Calculated properties

calcium iridium oxide (CaIrO₃) (P6₃22, No. 182); DFT (r2SCAN); volume per atom 13.5 Å³/atom [experiment: CaIrO3 (Cmcm): volume = 11.31 Å³/atom (205 K, diffraction)]